Calculated properties

* SrTeCl6 in R-3: r2SCAN+rVV10 V_zz(Cl) 17.2 ×10²¹ V/m², Cl-site field-gradient asymmetry parameter 0.18, magnitude of e²qQ/h at the Cl site 34.0 MHz, highest pure quadrupole resonance frequency of chlorine 17.1 MHz
* GaAs/Hg0.3125Zn0.6875S on GaAs(110): HSE06 + SOC valence band offset of GaAs with respect to Hg0.3125Zn0.6875S 1.110 eV, calculated band gap of GaAs 1.304 eV, calculated band gap of Hg0.3125Zn0.6875S 1.910 eV
* rhombohedral CaZrN2 in R-3m, #166, at T = 300 K: r²SCAN lattice thermal conductivity 13 W/m·K, κ_L (isotopically pure) 13 W/m·K, lattice contribution to the thermal conductivity with 100 nm grains 8.9 W/m·K, lattice thermal diffusivity α_L 5.1 mm²/s, isochoric heat capacity per unit volume 2.48 MJ/(m³ K), mode-heat-capacity-weighted average anharmonic linewidth as a percentage of frequency 2.2
* UPd2Sn in Pnma: r²SCAN unsigned on-site spin magnetic moment (U, w/ SOC) 2.14 Bohr magnetons
* rhombohedral CsBa2Zn2F9 in R3m, #160: r²SCAN 2p-projected electron count per F site in the occupied bands 5.8, occupied F 2p band centre relative to the VBM -2.10 eV
* tetragonal Fe3Co4Al in P4/mmm, #123: r²SCAN calculated band-gap energy 0.00 eV
* orthorhombic Sc3OsC3 in Cmcm, #63: r²SCAN worst-axis ρ_0λ 32.9 ×10⁻¹⁶ Ω m²
* alpha-SmB3O6: HSE atomic volume 9.9 A^3/atom [measured: volume = 10.00 Å³/atom (diffraction)]
* Sr2Au4GaSi3 in P-4m2: r²SCAN 3p-projected electron count per Si site in the occupied bands 3.3, silicon 3p band centre (filled states only, Fermi level at zero) -3.35 eV
* rhombohedral ordered Sr0.625Ca0.375Te in R-3m, #166: r2SCAN+rVV10 C11 69.0 GPa, C12 19.4 GPa, C13 26.6 GPa, C33 62.2 GPa, C44 32.3 GPa, C14 -10.3 GPa
* orthorhombic InVO4 in Cmcm, #63, Cl dopant on an O site (Cl_O), 8f site at (0, 0.25, 0.05): r2SCAN with HSE06 band edges (remark: further charges may be stable) 300 K emission peak width (FWHM) for capture of a VBM hole by the 0 charge state 0.65 eV
* orthorhombic Cs2CdPb in Cmcm, #63: HSE06+D3 calculated band-gap energy 0.46 eV